K2SrCu(NO2)6 (space group Fmmm), (100) surface, ending in 2 O over SrCuN4O4, from the bulk band edges | DFT-HSE06 | surface ionisation energy: 6.62 eV
TcO3F (space group P21/c) | r2SCAN+rVV10 | first moment of the normalized technetium partial phonon density of states: 289 cm^-1 | first moment of the normalized oxygen partial phonon density of states: 465 cm^-1 | first moment of the normalized fluorine partial phonon density of states: 336 cm^-1
MgS2 (space group R-3m), (11-20) surface, 5.9 Å film | DFT (LDA) | surface ionisation energy: 4.79 eV
Pt4La2B (space group P2_1/m, No. 11) | DFT-r2SCAN (remark: elastically unstable) | stiffness matrix element C46: 7.6 GPa
Cs3VMo2S6O24 (space group P-3, No. 147) | r2SCAN+U (remark: the magnetic order is undecided) | largest atomic magnetic moment: 1.80 μB | magnetisation μ0M: 0.16 T | lowest energy among non-FM spin configurations, referenced to FM: 0.0 meV per magnetic atom
MgRuBi (space group P4/nmm), 99Ru Mössbauer spectrum | DFT-r2SCAN | Ru Mössbauer isomer shift with respect to ruthenium metal: -0.68 mm/s | eQV_zz(Ru): 0.09 mm/s | EFG Vzz (Ru): 1.21 ×10²¹ V/m² | (Vxx − Vyy)/Vzz at the Ru site: 0.00
(100) wurtzite-derived Mg2SbN3 surface, t_film = 15.4 Å | DFT-HSE06 | E_vac − E_CBM: 2.83 eV
Cs2MnSn3O8 (space group R3m) | r2SCAN+U | average volume per atom: 18.2 Å3/atom
(10-10) SnHfSc surface (space group P6_3/mmc, No. 194) | DFT-r2SCAN | workfunction: 3.59 eV
Mn3CuSn2S8 (space group R3m), neutral Cu-on-S antisite (4-fold site), 28-atom cell, from the pure elements | DFT-PBEsol | defect formation energy: 3.23 eV
NpNaCsI6 (space group P-31c, No. 163) | r2SCAN+U | magnitude of CQ(Na): 0.162 MHz | max. NQR freq. (Na): 0.081 MHz | EFG Vzz (I): 18.3 ×10²¹ V/m² | (Vxx − Vyy)/Vzz at the I site: 0.42 | magnitude of CQ(I): 304 MHz | max. NQR freq. (I): 88.5 MHz
CuCoLa2 (space group P4/mmm, No. 123) | DFT-r2SCAN | abs. cross section per particle volume (small sphere in water, 400–700 nm): 14 μm²/μm³ | abs. cross section per particle volume (small sphere in water, 700–1350 nm): 7.0 μm²/μm³
UCr2Na2S6 (space group C2/m, No. 12) | DFT-r2SCAN (remark: has imaginary modes; without LO-TO splitting) | highest Γ-point phonon frequency: 334 cm^-1
H4MnAs3NS6 (space group R3, No. 146), (0001) in-plane biaxial strain of +2.25% | DFT-r2SCAN | theoretical band gap: 2.02 eV [lab value: unstrained H4MnAs3NS6 (R3): band gap = 2.08 eV (optical absorption edge)]
Pt2Rh4Y2B (space group I4/mmm, No. 139) | DFT-r2SCAN | N_4d(EF) of Y in states/(eV·Y atom): 0.18 | N_4d(EF) of Rh in states/(eV·Rh atom): 1.27 | N_5d(EF) of Pt in states/(eV·Pt atom): 0.74 | N_2p(EF) of B in states/(eV·B atom): 0.13
YCaLi2F8 (space group I-4, No. 82) | DFT-HSE06 | theoretical band gap in one spin channel: 10.61 eV
Ba3SnO (space group Imma), electrons | r2SCAN + SOC (remark: The undoped crystal's own electrons and holes change the coefficient by 10 μV/K or more up to 10¹⁹ per cm³ at 300 K, up to 10²⁰ at 600 K and up to 10²⁰ at 900 K, and the second set's often at heavier doping and lower temperature too. Those values, of which some even have their sign reversed, hang on the gap, and on giving electrons and holes the same relaxation time. r2SCAN can close a real gap) | maximum PF/τ at room temperature: 6.5 ×10¹⁰ W/(m K² s) | maximum PF/τ at 600 K: 24 ×10¹⁰ W/(m K² s) | maximum PF/τ at 900 K: 47 ×10¹⁰ W/(m K² s)
NiMgEuH4 (space group P2_13, No. 198) | r2SCAN + SOC | m_orb(Eu) for M ∥ a: -0.056 μB | m_orb(Ni) for M ∥ a: 0.002 μB
L12-ordered AgCu3, copper 2p core state, reference: copper, in space group 225 | DFT-r2SCAN | EB referred to the Fermi level: 932.68 eV | core-level ΔEb: -0.02 eV | initial-state core-level shift: -0.20 eV | final-state screening contribution to the chemical shift: 0.18 eV
SnPbIn2Rb2 (space group P4mm, No. 99), strained +1.8% in shear between [001] and [110] | DFT-r2SCAN | strain energy per atom: 0.252 meV/atom | tangential stress: 0.125 GPa
Tl2BaPtO4 (space group I-4m2) | DFT-r2SCAN (remark: doubtful: a missing or small moment may come from starting with too little spin, or none) | mean density of states in a window of roughly ±0.2 eV centred on EF: 1.165 states/eV per atom
GaTi2C (space group R3m, No. 160), under uniaxial strain of -1% in the [1-100] direction | DFT-r2SCAN | mean ε_trans: 0.184 %
HfDy2S5 (space group Pnma, No. 62) | r2SCAN shifted to the HSE06 gap | index of refraction along a at a wavelength of 589 nm: 2.97 | index of refraction for b-polarized light (589 nm): 3.03 | index of refraction for c-polarized light (589 nm): 2.97
Al2V3Ti5N6 (space group P3m1, No. 156), substitutional bismuth on the titanium site (site 2 of 5), 5% Bi substitution | DFT (LDA) | mean density of states in a window of roughly ±0.4 eV centred on EF: 0.533 states/eV per atom